Simulation summary

| compound | symmetry | system | method | remark | result | experimental value |
|---|---|---|---|---|---|---|
| CsRb₂AuO | P4/mmm, #123 | - | r2SCAN+rVV10 | - | bare plasma frequency ωpl 0.57 eV; root mean square (RMS) electron velocity on the Fermi surface 1.85 ×10⁵ m/s; resistivity–mean free path product (ρλ) 338 ×10⁻¹⁶ Ω m²; lowest Drude plasma frequency 0.44 eV; ωp,max 0.75 eV; electrical resistivity times electron mean free path (ρ·λ) for transport along the best axis 180 ×10⁻¹⁶ Ω m² | - |
| CeBr₃ | P6₃/m, #176 | - | r2SCAN+U | - | cV(298 K) 0.257 kJ/(kg K) | - |
| ZnMnCl₄ | P2/m, #10 | - | r2SCAN+U+rVV10 shifted to the HSE06 gap | - | refractive index extrapolated to infinite wavelength 1.85; optical dielectric constant 3.41; refractive index n (λ = 589 nm) 1.88; optical anisotropy Δn in the long-wavelength limit 0.050; birefringence (λ = 589 nm) 0.054; Abbe's number 42 | - |
| Mo3O4 | I41/amd | - | r2SCAN+U | - | maximal altermagnetic spin-splitting energy 0.31 eV; average altermagnetic spin splitting 0.051 eV | - |
| Ni4RhCu3 | P2/c | - | DFT (r2SCAN) | - | Ni 3d orbital occupancy per atom 8.8; occupied Ni 3d band centre relative to EF -2.03 eV; Rh 4d orbital occupancy per atom 8.5; occupied Rh 4d band centre relative to EF -2.85 eV; Cu 3d orbital occupancy per atom 9.7; occupied Cu 3d band centre relative to EF -2.98 eV | - |
| MgCd₃STe₃ | P3m1, #156 | - | DFT (PBEsol) | - | elastic stiffness coefficient c13 29.49 GPa; elastic stiffness coefficient c33 69.34 GPa; elastic stiffness coefficient c44 11.76 GPa; VRH Poisson's ratio 0.352; vL (polycrystal) 3.436 km s⁻¹; isotropic aggregate VS 1.641 km s⁻¹ | - |
| VRhCoPt | Pmmm, #47 | - | MACE-MPA-0 (machine-learned potential) | - | Hill-averaged shear modulus GH 147.7 GPa; isotropic Young's modulus in the Voigt–Reuss–Hill (VRH) scheme 369.9 GPa; VRH Poisson's ratio 0.252; vL (polycrystal) 5.944 km s⁻¹; isotropic aggregate VS 3.421 km s⁻¹; elastic Debye temperature θD 476.0 K | - |
| SrScPt₂Al | I4̄m2, #119 | - | DFT (r2SCAN) | - | avg. Bader charge (Sr) 1.39 e; avg. Bader charge (Sc) 1.57 e; avg. Bader charge (Pt) -2.25 e; avg. Bader charge (Al) 1.55 e | - |
| ScAuGa | P6₃/mmc, #194 | - | DFT (PBEsol) | - | lowest zone-center optical phonon frequency (negative if imaginary) -31.80 1/cm | - |
| LaNi₄Ga₆ | P6̄m2, #187 | - | DFT (r2SCAN) | - | ρ × λ (worst axis) 18.6 ×10⁻¹⁶ Ω m² | - |
| Na₃Ba₂SrBiSb₂ | Amm2, #38 | - | r2SCAN shifted to the HSE06 gap + SOC | - | calculated blueshift of the absorption onset from the bandgap 0.30 eV; lowest photon energy with direct absorption coefficient α_dir ≥ 10 μm⁻¹ 1.89 eV; optical absorption coefficient for vertical transitions at a wavelength of 589 nm 17 per μm; ideal solar cell efficiency for a 0.5 μm thick absorber with direct absorption only 25.4 % | - |
| (101̄1) PrAl₂Si₂ surface | P3̄m1, #164 | - | DFT (r2SCAN) | - | γ_surf 0.81 J/m2 | - |
| NH₄PbCl₃ | R3, #146 | - | DFT (r2SCAN) | - | m* of holes parallel to the (001) plane 0.59 mₑ; hole effective mass along the c axis 0.36 mₑ | - |
| Ga₅Al | Cmmm, #65 | - | DFT (r2SCAN) | - | avg. Bader charge (Ga) -0.13 e; avg. Bader charge (Al) 0.66 e | - |
| chalcopyrite ZnSnAs2 | I-42d | - | DFT (r2SCAN) | - | mean atomic volume 25.3 Å³ per atom | volume = 25.04 Å³/atom (diffraction) |
| LiO₈ | F222, #22 | - | optPBE-vdW | - | mean atomic volume 10.6 Å³ per atom | - |
| NiZrF₆ | R3̄, #148 | - | r2SCAN+U | - | Zr quadrupolar coupling constant CQ (absolute value) 2.74 MHz; highest NQR transition frequency for Zr 0.823 MHz; EFG tensor eigenvalue Vzz for F 7.45 ×10²¹ V/m²; asymmetry parameter of the electric field gradient at F 0.13 | - |
| Rh₄GeSb₃ | Pm, #6 | - | DFT (r2SCAN) | - | 4d-projected local density of states at the Fermi level per eV per rhodium atom 0.49; 4s-projected local density of states at the Fermi level per eV per germanium atom 0.053; 4p-projected local density of states at the Fermi level per eV per germanium atom 0.16; 5s-projected local density of states at the Fermi level per eV per antimony atom 0.054; 5p-projected local density of states at the Fermi level per eV per antimony atom 0.20 | - |
| Ti₃CSe₃ | P2₁/m, #11 | - | DFT (r2SCAN) | - | ε′(633 nm) 8.2; imaginary part of the dielectric function at 633 nm 11 | - |
| ordered ZnS₀.₂Se₀.₈ | R3m, #160 | +2.4% biaxial strain in the (11-20) plane, other dimensions held | DFT (PBEsol) | - | E(ε) − E(0) 11.73 meV per atom; half-trace of the in-plane stress tensor (compression negative) 3.427 GPa | - |
| CuInI₄ | I4̄, #82 | - | N12 | doubtful: it relaxed to a cell whose proportions differ from the given one's by over 8% | hole effective mass (harmonic mean over directions) 1.409 mₑ | - |
| LaCuO3 | R-3c | Sb substituting for Cu, 1 in 8 | DFT (r2SCAN) | - | a-axis length 5.551 Å; lattice parameter c 13.31 Å; ⟨dNN⟩ (dopant site, 6-fold coordination) 1.962 Å; volumetric strain based on volume per atom 3.366 % | - |
| AgGa6 | P4/mmm | - | DFT (r2SCAN) | - | mean atomic volume 18.2 Å³ per atom | - |
| La₅Au₃ | C2/m, #12 | - | DFT (r2SCAN) | - | DOS at EF with SOC 1.07 per eV per atom | - |